First-principles data

Within the study of a defect in HSE06 (with r²SCAN's lattice and size correction), F(Te) in ZnBe3Te4 in P-43m is found to have a HSE06 donor charge transition level below the conduction band minimum of 1.24 eV, an E_A − E_VBM of the defect (HSE06) of 1.45 eV and a depth of the deepest CTL from the closest band edge (HSE06 hybrid functional) of 1.24 eV.

Within r²SCAN, Fe8Al3 in R-3m is found to have an E_p,mid/E_p,max of the three principal plasma energies of 1, an integrated solar absorptance A_sol of an optically flat surface of 38 %, a light transmittance τ_v of a layer of thickness 10 nm under daylight illumination of 27 %, a negative of the ratio of the real to the imaginary part of the permittivity at 633 nm of 0.15, a R(633 nm) of 56 % and a reflectance contrast between polarisations at 633 nm of 1 points.

CaAg2Ga3 in C2/m was studied in r²SCAN, where its PDOS(E_F) of calcium 3d orbitals per eV per atom of Ca equals 0.37, its PDOS(E_F) of silver 4d orbitals per eV per atom of Ag equals 0.068, its PDOS(E_F) of gallium 4s orbitals per eV per atom of Ga equals 0.063 and its PDOS(E_F) of gallium 4p orbitals per eV per atom of Ga equals 0.35.

C38H20N4O2 in P-1 was studied in r²SCAN+rVV10, where its energy offset between the first and second valence bands equals 0.00 eV.

N-type conduction in DyCu4In in F-43m was studied in HSE, where its Seebeck coefficient at 300 K and a carrier concentration of 1e+18 cm⁻³ equals 14 uV/K, its Seebeck coefficient at 300 K and a carrier concentration of 1e+19 cm⁻³ equals 10 uV/K and its Seebeck coefficient at 300 K and a carrier concentration of 1e+20 cm⁻³ equals -28 uV/K.

BaRuCoO6 in P-31m was studied in PET-OMat-S (machine-learned potential) (remark: without LO-TO splitting), where its highest Γ-point phonon frequency equals 627 cm⁻¹.

Within r²SCAN with HSE06 band edges, N(O) in Hf3GeO8 in I-42m (8i site at (0.21, 0.21, 0.41), under the growth conditions most favorable for the defect) is found to have an E_f(q = +3, E_F = E_VBM) of -1.46 eV, an E_f(q = 0, E_F = E_VBM) of 3.19 eV and an E_f(q = -1, E_F = E_VBM) of 4.95 eV.

Zr4VO3N2 in R-3m was studied in GGA-PBEsol, where its net magnetization equals 0.20 μB/atom.

PtCoSi4 in R-3m was studied in GGA-PBEsol, where its DOS near E_F (about ±0.4 eV) equals 0.224 states/eV per atom.

Fe4CoGe2 in R-3m was studied in r²SCAN, where its average partial charge on iron by Bader partitioning equals 0.14 e, its average partial charge on cobalt by Bader partitioning equals -0.11 e and its average partial charge on germanium by Bader partitioning equals -0.24 e.

Within r²SCAN shifted to the HSE06 gap, BaPH in R3m is found to have a long-wavelength refractive index of 2.38, an electronic contribution to the dielectric constant of 5.69, a refractive index n (λ = 589 nm) of 2.90, a long-wavelength birefringence of 0.086, a birefringence Δn at 589 nm of 0.185 and an energy at which direct absorption first reaches 1 per micrometre of 1.98 eV.

Within HSE, Ba3Mg2Cu2Bi4 in P-3m1 (+2% biaxial strain in the (0001) plane, other dimensions held) is found to have a calculated band gap E_g of 0.40 eV.

Within GW (G0W0@PBEsol), In2GeF4 in I4/mmm is found to have a threshold energy for strong absorption (10 per micrometer) of 2.947 eV, a R(589 nm) of 20.53 %, a refractive index n (λ = 589 nm) of 2.657, an extinction coefficient at 589 nm of 0.000, a refractive index n (λ = 193 nm) of 1.293 and an extinction coefficient at 193 nm of 1.025.

Within r²SCAN, BiPtSbO6 in P-31c (at a temperature of 300 K) is found to have a cutoff frequency for 50% of the phonon heat transport of 58 cm⁻¹ and a cutoff frequency for 90% of the phonon heat transport of 161 cm⁻¹.

Within r²SCAN, PbZrO3 in Pbam is found to have a 44 component of the elastic stiffness tensor in Voigt notation of 71.4 GPa, a 55 component of the elastic stiffness tensor in Voigt notation of 62.6 GPa and a 66 component of the elastic stiffness tensor in Voigt notation of 72.7 GPa.

Within SevenNet-l3i5+D3(BJ) (machine-learned potential), gamma-GaSe in R3m (+1.5% [11-20] uniaxial strain) is found to have an atomic volume of 24.7 Å3/atom. Experimentally, unstrained GaSe (P63/mmc) has a volume of 24.13 Å³/atom (diffraction).